* NdGdO3 in P3m1: a learned potential, quasi-harmonic to first order, on a structure that the potential relaxed and DFT didn't αc (300 K, MLIP) 15.2 10⁻⁶/K
* (010)-oriented SnSi₅ surface in Imm2, film thickness: 5.9 Å, termination: H: HSE06@PBE computed energy gap 1.75 eV
* rhombohedral GdOF: HSE06 hybrid DFT computed energy gap 6.37 eV
* hcp Ag in P63/mmc, +3% uniaxial strain along [1-100]: EAM (force field) mean atomic volume 17.3 Å3/atom [measured: unstrained Ag (P63/mmc): volume 17.81 Å³/atom (diffraction)]
* Pd₂IrTe₆ in P-31m: r2SCAN+rVV10 calculated density 8.84 g/cm^3, energy above the lowest-energy combination of other phases -4 meV/atom, crystal binding energy relative to isolated atoms 3.85 eV per atom, N(EF) 0.31 per eV per atom
* CaNiIn2 in Cmcm: r2SCAN meta-GGA ΔHf -0.44 eV per atom
* beta-PbO₂: DFT (PBEsol) (remark: without LO-TO splitting) highest-frequency Γ mode without LO–TO splitting 613 cm-1 [measured: highest zone-centre phonon 653 cm⁻¹ (Raman)]
* Cs2Sr2W2O9 in P-3m1: r2SCAN meta-GGA total magnetic moment per atom 0.00 Bohr magnetons per atom
* Cu₂NiCo₃S₈ in R3m: r2SCAN meta-GGA calculated density 4.88 g/cm^3, energy above the lowest-energy combination of other phases 75 meV/atom, crystal binding energy relative to isolated atoms 4.02 eV per atom, N(EF) 0.52 per eV per atom
* Sc2InAl3N6 in Cm: TPSS computed energy gap 1.81 eV
* cubic perovskite KCaH₃: r2SCAN meta-GGA calculated density 1.55 g/cm^3, energy above the lowest-energy combination of other phases 37 meV/atom, crystal binding energy relative to isolated atoms 2.47 eV per atom
* Ba₂LaPuO₆ in Fm-3m: r2SCAN meta-GGA mean atomic volume 17.8 Å3/atom
* ScTiTc2 in Fm-3m: DFT (PBEsol) calculated density 7.83 g/cm^3, N(EF) 0.99 per eV per atom
* MgTi₃N₄ in R-3m: DFT (PBEsol) line resistivity at 8 nm linewidth and 300 K (square cross-section) 56.0 μΩ·cm
* ordered Ge₀.₅Si₀.₅C in R3m, +0.8% biaxial strain parallel to (0001): DFT (PBEsol) elastic stiffness constant C13 38.02 GPa, elastic stiffness constant C33 451.4 GPa, elastic stiffness constant C44 109.3 GPa, energy difference ΔE with respect to the unstrained lattice 2.135 meV/atom, mean in-plane normal stress in the tension-positive convention 3.809 GPa, ν_VRH 0.168
* α-B2O3 in P3121: Boltzmann equation in r2SCAN κl,avg at room temperature (r²SCAN) 9 W m-1 K-1 [measured: B2O3 (amorphous): thermal conductivity 0.52 W/(m K) (298 K, hot-wire)]
* TiP₂O₆ in R-3, gap: G0W0, wavelength: 589, thickness: 500: r2SCAN+rVV10 with independent particles and G0W0's gap, at long wavelengths long-wavelength refractive index (IPA) 1.85, long-wavelength birefringence in the independent-particle approximation 0.041
* CsWO₃F in Pmn2₁: r2SCAN meta-GGA calculated density 6.34 g/cm^3, crystal binding energy relative to isolated atoms 5.60 eV per atom
* LaBi₂O₄Cl in P4/mmm: r2SCAN, of the electrons alone birefringence 0.171, refractive index (RI) 2.291
* LaH₂ in P-62m: r2SCAN meta-GGA ΔHf -0.57 eV per atom [measured: LaH2 (Fm-3m): formation enthalpy -210 kJ/mol]
* SrZnAl₂Si in I4mm: r2SCAN meta-GGA calculated density 3.90 g/cm^3, crystal binding energy relative to isolated atoms 3.37 eV per atom, N(EF) 0.27 per eV per atom
* LuCuS2 in P3m1, on the lattice of ScCuS2: HSE06 hybrid DFT computed energy gap 2.05 eV
* NaMgAs in P4/nmm: DFT (PBEsol) (remark: without LO-TO splitting) highest-frequency Γ mode without LO–TO splitting 310 cm-1
* Mg₆HgGa₂ in P-62m: r2SCAN meta-GGA total magnetic moment per atom 0.00 Bohr magnetons per atom